{"formula": "YNiRh2B", "sg": "P4/mmm", "case": "(211) surface, no spin", "xc": "r²SCAN", "work function [eV]": 3.94}
{"formula": "alpha-copper(I) azide", "experiment": "formation enthalpy 280 kJ/mol", "xc": "vdW-DF2", "formation energy [eV/atom]": 0.58}
{"formula": "ZrBaGe2O7", "sg": "C2", "case": "at 300 K", "xc": "r²SCAN", "lattice thermal conductivity within one 100 nm grain (a) [W/(m K)]": 3.1, "lattice thermal conductivity within one 100 nm grain (b) [W/(m K)]": 2.1, "lattice thermal conductivity within one 100 nm grain (c) [W/(m K)]": 3.4}
{"formula": "nitratine (sodium nitrate)", "sg": "R-3c", "xc": "r²SCAN", "mean phonon frequency (Na) [cm-1]": 185, "mean phonon frequency (N) [cm-1]": 947, "mean phonon frequency (O) [cm-1]": 472}
{"formula": "K3PrTb2Se6 (potassium praseodymium terbium selenide)", "sg": "C2/m", "xc": "r²SCAN+rVV10", "remark": "4f levels left out", "energy above hull [meV/atom]": 3, "density [g/cm³]": 4.94}
{"formula": "β-tridymite silica", "experiment": "SiO2 (P42/mnm): optical gap 8.75 eV (single crystal, 290 K, optical absorption threshold)", "xc": "mTASK", "computed smallest direct gap [eV]": 9.087}
{"formula": "rhombohedral antimony", "case": "-1.5% biaxial strain in the (10-10) plane", "experiment": "unstrained Sb (R-3m): volume 30.21 Å³/atom (299 K, diffraction)", "xc": "HSE", "volume [Å³/atom]": 30.6}
{"formula": "AlP(110) [F-43m]/GeTe(100) [Fm-3m] heterojunction", "xc": "r²SCAN+rVV10 with HSE06 band edges", "valence offset (film less substrate) [eV]": -1.98, "conduction offset (film less substrate) [eV]": 0.00}
{"formula": "Tutton's salt K2Zn(SO4)2·6H2O", "experiment": "refractive index 1.4775 (at 589 nm, least principal value, 298 K), refractive index 1.4937 (single crystal, at 431 nm, middle principal value)", "xc": "r²SCAN shifted to the HSE06 gap", "refractive index at 589 nm (perpendicular to the bc plane)": 1.51, "refractive index at 589 nm (along b)": 1.51, "refractive index at 589 nm (along c)": 1.52}
{"formula": "Ce2Ni21B6", "sg": "Fm-3m", "xc": "r²SCAN", "formation energy [eV/atom]": -0.31}
{"formula": "CaO2H2(0001) [P-3m1]/Sb2Te3(0001) [R-3m] heterojunction", "xc": "r²SCAN+rVV10 with HSE06 band edges", "valence offset (film less substrate) [eV]": -1.29, "conduction offset (film less substrate) [eV]": 4.64}
{"formula": "Co3Zn4", "sg": "R-3m", "xc": "WC", "magnetic moment [μB/atom]": 0.54}
{"formula": "intermetallic Zr4AuAg", "sg": "P4/mmm", "xc": "r²SCAN", "resistivity times mean free path, ρλ (along c) [10⁻¹⁶ Ω m²]": 20.23}
{"formula": "Ti3P", "sg": "P42/n", "xc": "r²SCAN", "bulk modulus [GPa]": 150}
{"formula": "Ag3Te2 (silver telluride)", "sg": "P4mm", "xc": "GGA-PBEsol", "formation energy [eV/atom]": -0.01}
{"formula": "Zr4Cu3As8 (zirconium copper arsenide)", "sg": "P-4m2", "xc": "r²SCAN", "unscreened plasma energy of free electrons [eV]": 4.30, "least unscreened plasma energy over polarisations [eV]": 1.67, "lowest plasmon [eV]": 18.29, "sunlight absorbed by an opaque piece [%]": 43, "daylight through a 10 nm film [%]": 22, "width of hyperbolic range [eV]": 0.00}
{"formula": "Ag2SrAsS4", "sg": "I222", "xc": "r²SCAN", "band centre from the Fermi level (filled shells, S 3p) [eV]": -3.83}
{"formula": "intermetallic VCu2Bi", "sg": "P4/mmm", "xc": "r²SCAN+rVV10", "magnetic moment [μB/atom]": 0.00}
{"formula": "C2O5F2", "sg": "P41212", "xc": "r²SCAN + spin-orbit coupling", "r2SCAN gap with the coupling [eV]": 5.36}
{"formula": "C6H3F3", "sg": "C2/c", "xc": "rVV10", "electron effective mass [m_e]": 3.12}
{"formula": "copper(II) hexafluorotitanate", "sg": "P2/c", "xc": "derived from displacements and Berry phases for the dielectric response (r²SCAN+U+rVV10)", "lowest polar vibration [cm⁻¹]": 84}
{"formula": "PbGaIO6", "sg": "P312", "xc": "GGA-PBEsol", "static dielectric constant": 17.6}
{"formula": "In3GaO6", "sg": "R3", "case": "temperature: 900, bands: hse06, carriers: electrons, doping: 19", "xc": "phonons at Γ and the response to a field (r²SCAN)", "static permittivity, as AMSET was given it": 13.1, "polar phonon's effective energy [meV]": 70}
{"formula": "bixbyite indium(III) oxide", "case": "Li in an interstitial position (Li_{i})", "xc": "HSE", "transition level above valence band (+1/0) [eV]": 2.57, "transition level below conduction band (+1/0) [eV]": 0.03}